Crystal & Symmetry & System & Theory & Remark & Result & observed \\
\hline
trigonal Na$_{5}$Ni$_{3}$F$_{18}$ & P312 & - & r2SCAN+U & - & net magnetic moment 0.04 μB per atom & - \\
beta-InGaO$_{3}$ & - & - & r2SCAN & - & density 6.26 g/cm³; energy above competing phases -1 meV/atom; cohesive energy 4.72 eV/atom & - \\
hexagonal La2O2S & P-3m1 & at 2 GPa & HSE06@PBE & - & calculated band gap 4.46 eV & - \\
trigonal Al$_{2}$PSb & P3m1 & at 0.5 GPa & PBE & doubtful: the gap is so narrow that the bands may be inverted & mean electron effective mass 0.17 electron masses & - \\
hexagonal Tc$_{2}$B$_{2}$C & P6$_{3}$/mmc & - & LDA & - & depth of absorption at 30.4 nm by TDDFT 19.5 nm; depth of absorption at 58.4 nm by TDDFT 5.2 nm; reflectance at 30.4 nm by TDDFT 0.68 %; reflectance at 58.4 nm by TDDFT 39.5 % & - \\
monoclinic MgSnI$_{4}$ & C2/m & (201) surface & vdW-DF-cx & - & surface energy 0.20 J/m² & - \\
3R-CuAlO$_{2}$ & - & biaxial ε$_{∥}$ = -3%, (0001) plane & B3LYP & - & calculated band gap 3.95 eV & - \\
tetragonal RbCuF$_{4}$ & P4/mbm & - & r2SCAN & - & net magnetic moment 0.00 μB per atom & - \\
orthorhombic TiSF & Pmmn & - & rev-vdW-DF2 & - & formation energy -2.29 eV per atom & - \\
tetragonal AlGa$_{2}$P$_{3}$ & I$\bar{4}$m2 & +3% (001) biaxial strain, out-of-plane dimension fixed & PBEsol & - & static dielectric constant 12.7 & - \\
monoclinic ScCu$_{2}$InO$_{4}$ & C2/m & biaxial ε$_{∥}$ = -0.75%, (001) plane & PBEsol & - & energy relative to the unstrained cell 1.076 meV/atom; mean in-plane stress, positive in tension -1.747 GPa & - \\
Hf2SeBr5 & Cm & - & rev-vdW-DF2 & - & formation energy -1.30 eV per atom & - \\
cubic Rb$_{2}$HgPdF$_{6}$ & Fm$\bar{3}$m & - & HSE06 & - & net magnetic moment 0.00 μB per atom & - \\
LaSi2NbO8 & I-4m2 & - & PBE0@PBE & - & calculated band gap 4.98 eV & - \\
trigonal AuCuAl$_{2}$ & P3m1 & - & optB88-vdW & - & mean Fermi velocity 8.662 10⁵ m/s & - \\
Ti$_{2}$ZnN MAX phase & - & - & r2SCAN & - & density 5.59 g/cm³; cohesive energy 5.05 eV/atom; states at Fermi level 0.472 per eV per atom & - \\
hexagonal LiO & - & +3% (11$\bar{2}$0) biaxial strain, out-of-plane dimension fixed & AM05 & - & energy relative to the unstrained cell 6.994 meV/atom; mean in-plane stress, positive in tension 4.400 GPa & - \\
NiGaF6 & P312 & - & r2SCAN+U & - & volume 10.7 Å³ per atom & - \\
Ba2CrRuO6 & P63mc & - & r2SCAN & - & density 6.60 g/cm³; cohesive energy 5.44 eV/atom & - \\
trigonal CuScS$_{2}$ & P3m1 & - & HSE06 & - & volume 18.4 Å³ per atom & volume = 18.40 Å³/atom (diffraction) \\
tetragonal MgNH & P4/nmm & - & r2SCAN & - & density 1.92 g/cm³; energy above competing phases 27 meV/atom; cohesive energy 3.66 eV/atom & - \\
monoclinic NaAsTe$_{2}$ & C2/c & - & r2SCAN & - & density 4.63 g/cm³; energy above competing phases 19 meV/atom; cohesive energy 2.56 eV/atom & - \\
monoclinic BePO$_{3}$F & C2/m & - & r2SCAN+rVV10 & - & calculated band gap 7.01 eV & - \\
rhombohedral MgGeO$_{2}$ & R$\bar{3}$m & - & WC & - & calculated smallest direct gap 1.413 eV & - \\
rhombohedral CaCdSn$_{2}$O$_{6}$ & R3 & - & a calculation of effective masses (r2SCAN on HSE06's structure, without spin-orbit coupling) & - & hole mass in the lightest direction 1.82 mₑ; hole mass in the heaviest direction 7.34 mₑ; holes' distance to the next band at their edge 0.25 eV; least vertical distance from the electrons' band to the next, near its edge, in r2SCAN 4.12 eV; holes' least distance to the next band, among the states near their edge 0.01 eV & - \\
rhombohedral TiPS$_{3}$ & R$\bar{3}$ & 2D slab, 2-layer slab & optB86b-vdW & doubtful: it includes the strain energy of another functional's geometry & cleavage energy 0.38 J/m² & - \\
NaLiAu2S4 & C2/m & - & HSE06 & - & formation energy -0.53 eV per atom & - \\
monoclinic AlSiS$_{4}$ & C2/m & - & the learned potential PET-MAD, at its own relaxed structure and not DFT's & - & volume in a learned potential, at its own relaxed structure 22.32 Å³ per atom; formation energy in a learned potential, at its own relaxed structures -0.821 eV per atom; energy above rivals in a learned potential, at its own relaxed structures 77 meV per atom & - \\
hexagonal Pb$_{2}$HgF$_{6}$ & P$\bar{6}$2m & - & r2SCAN & - & formation energy -2.23 eV per atom & - \\
wurtzite GaN & P6$_{3}$mc & - & PBEsol & - & shear modulus (Hill average) 107.9 GPa; Young's modulus (Hill average) 271.8 GPa; elastic constant C11 345.3 GPa; elastic constant C12 127.3 GPa; elastic constant C13 91.47 GPa; elastic constant C33 384.5 GPa & shear modulus = 118 GPa, Young's modulus = 294 GPa, C11 = 390 GPa (wurtzite), C12 = 145 GPa (wurtzite), C13 = 106 GPa (wurtzite, single crystal, bulk), C33 = 398 GPa (single crystal, 300 K) \\
monoclinic NaLiGeS$_{3}$ & Cc & - & HSE06 & - & calculated band gap 2.82 eV & - \\
GaAl2P2As & P3m1 & on the lattice of InAl2P2As & HSE06 & - & calculated band gap 1.99 eV & - \\